MgHf2 (space group I4/mmm, tetragonal) / r2SCAN meta-GGA / unscreened plasma energy of free electrons 3.00 eV / least unscreened plasma energy over polarisations 2.51 eV / lowest plasmon 15.54 eV / sunlight absorbed by an opaque piece 42 % / daylight through a 10 nm film 19 % / width of hyperbolic range 0.00 eV
KEuMnH6 (space group F-43m, cubic) / r2SCAN meta-GGA / field gradient Vzz (K) -0.61 ×10²¹ V/m² / field gradient's asymmetry (K) 0.35 / quadrupole coupling size (K) 0.886 MHz / highest NQR line (K) 0.452 MHz / field gradient Vzz (Eu) -3.34 ×10²¹ V/m² / field gradient's asymmetry (Eu) 0.01
RuGa3 (space group P4_2/mnm, tetragonal) / r²SCAN shifted to the HSE06 gap / theoretical onset above band gap 0.49 eV / onset of direct absorption at 10 per μm 1.61 eV / direct absorption at 589 nm 12 per μm / efficiency of an ideal solar cell 0.5 μm thick by direct absorption 16.9 %
IrGe (space group R-3m, rhombohedral) / PET-OMAD-S (machine-learned potential) / elastic constant C44 60.46 GPa / Poisson's ratio (Hill average) 0.438 / longitudinal speed of sound in a polycrystal 3.999 km/s / transverse speed of sound in a polycrystal 1.327 km/s / elastic Debye temperature 176.3 K; vs expt.: IrGe (Pnma): Debye temperature = 160 K (polycrystal, calorimetric, T^3 term of normal-state low-temperature heat capacity)
Pd4Pt3Cu2 (space group C2/m) / r2SCAN meta-GGA / resistivity times mean free path along worst axis 12.1 ×10⁻¹⁶ Ω m²
SrMgAgAl2 (space group Imm2, orthorhombic) / r2SCAN meta-GGA / permittivity at 633 nm (ε1) -1.5 / permittivity at 633 nm (ε2) 23
Cu2MgGeTe4 (space group I-42m, tetragonal), temperature: 900, bands: hse06, carriers: holes, doping: 19 / AMSET without the carriers' screening of phonons (r²SCAN's bands fitted to HSE06's, with spin-orbit coupling) / mobility of holes at 900 K by AMSET 79 cm²/(V s) / mobility of holes at 900 K by AMSET along the second-best axis 76 cm²/(V s) / share of polar phonons in the pure crystal's scattering of holes at 900 K 83 % / rate at which polar phonons scatter holes in the pure crystal at 900 K 33.6 per ps / mobility with 10¹⁹ holes per cm³ at 900 K by AMSET 62 cm²/(V s) / conductivity with 10¹⁹ holes per cm³ at 900 K by AMSET 99 S/cm
ZrNb2N3 (space group R32, rhombohedral) / rev-vdW-DF2 (remark: doubtful: it includes the strain energy of another functional's geometry) / energy of formation -1.53 eV/atom
HfSn3S6Se2 (space group P3m1, trigonal) / PET-OMAD-S+D3(BJ) (machine-learned potential) / shear modulus (Hill average) 26.21 GPa / Young's modulus (Hill average) 65.65 GPa / elastic constant C11 128.5 GPa / elastic constant C12 37.92 GPa / elastic constant C13 20.41 GPa / elastic constant C33 43.77 GPa
CsNa4Ag3F12 (space group Im-3, cubic) / r2SCAN meta-GGA / mean Bader charge (Cs) 0.92 e / mean Bader charge (Na) 0.90 e / mean Bader charge (Ag) 1.31 e / mean Bader charge (F) -0.71 e
RbZn2(BO3)Cl2 (space group R32, rhombohedral), Li_Zn center, defect formation energy minimized over growth conditions / r²SCAN with HSE06 band edges (remark: further charges may be stable) / formation energy with Fermi level in mid gap 0.53 eV
Mn3Pt (space group I4/mmm, tetragonal), (101) surface plane, top layer half a layer of Mn, then Mn and Pt / r2SCAN meta-GGA / surface energy 1.75 J/m2